Sc5Co4Ni (P4/mmm) (+2.4% uniaxial strain along [100]) was studied in r²SCAN, where its net moment equals 0.12 μB per atom.
Within r²SCAN, Na4Cd3PaO8 (R-3m) is found to have a net moment of 0.06 μB per atom.
Li4CrSnO6 (C2) was studied in r2SCAN+U, where its net moment equals 0.17 μB per atom.
CaLa6Y (P4/mmm) was studied in r²SCAN, where its net moment equals 0.00 μB per atom.
Within r²SCAN, PuHO (P4/nmm) is found to have a net moment of 0.00 μB per atom.
Fe2Pd3Pt2Ni (Amm2) (-4.5% uniaxial deformation along [010], cell otherwise fixed) was studied in PBEsol, where its net moment equals 0.94 μB per atom.
MnFeAs (P-62m) was studied in r²SCAN, where its net moment equals 0.00 μB per atom.
Fe3InGe2 (P6/mmm) was studied in r²SCAN, where its net moment equals 0.00 μB per atom.
Within r²SCAN, CaPtOF2 (P-3m1) is found to have a net moment of 0.00 μB per atom.
ReRu2GaSn4 (P-4n2) was studied in r²SCAN, where its net moment equals 0.00 μB per atom.
Within r2SCAN+rVV10, PuSb (Fm-3m) is found to have a net moment of 0.00 μB per atom. As measured, PuSb (Fm-3m) has a saturation moment per atom of 0.335 μB (magnetization along the easy [100] axis).
Within r2SCAN+U, CuNiTeO6 (P42nm) is found to have a net moment of 0.00 μB per atom.
KGdMnS3 (Cmcm) was studied in r2SCAN+rVV10, where its net moment equals 0.00 μB per atom.
Within r²SCAN, Sr2Al2O5 (Ima2) is found to have a net moment of 0.00 μB per atom.
Within vdW-DF2, a (110) slab of FePt4Pd (P4/mmm) (7.7 Å thick) is found to have a net moment of 0.66 μB per atom.
Within HSEsol, Pb2Mn2S3Te (Pm) is found to have a net moment of 0.00 μB per atom.
Ni2Rh (P21/m) was studied in r²SCAN, where its net moment equals 0.81 μB per atom.
B2 NiMn (uniaxial [001] strain of +4.5%) was studied in LDA, where its net moment equals 2.14 μB per atom.
Within r²SCAN, K2RuI6 (Fm-3m) is found to have a net moment of 0.22 μB per atom.
FeAl3 (P42/mnm) was studied in r²SCAN, where its net moment equals 0.00 μB per atom.
Within r²SCAN, Co2Zn3Si (Fd-3m) is found to have a net moment of 0.00 μB per atom.
Ca2AlNbO6 (R3) was studied in r²SCAN, where its net moment equals 0.00 μB per atom.
Within r²SCAN, VFeAl (I4mm) is found to have a net moment of 0.23 μB per atom.
CoTa2O6 (P42/mnm) was studied in r2SCANh (remark: in its own antiferromagnetic order), where its net moment equals 0.00 μB per atom.
SrMgB2O5 (P1) was studied in r²SCAN, where its net moment equals 0.00 μB per atom.
SmB3O6 (C2/c) was studied in HSE06 (remark: 4f moments left out), where its net moment equals 0.00 μB per atom.
Within r²SCAN, Fe3Co3Ni2 (Pmmm) is found to have a net moment of 1.96 μB per atom.
Within r²SCAN, KNdTc2O6 (R32) (remark: 4f moments left out) is found to have a net moment of 0.00 μB per atom.
Within PBEsol, a (110) slab of Mn2FePdNi2 (P4mm) (3.9 Å thick) is found to have a net moment of 2.10 μB per atom.
Within HSE06, Cs2LiCrH6 (P-3m1) (antiferromagnetic order between adjacent (0001) planes) is found to have a net moment of 0.00 μB per atom.
Cs4IrS4 (C2/m) (uniaxial [100] strain of +3%) was studied in optB88-vdW (remark: not the ground state), where its net moment equals 0.33 μB per atom.
Li2FeBr4 (Cmmm) was studied in r2SCAN+U, where its net moment equals 0.00 μB per atom.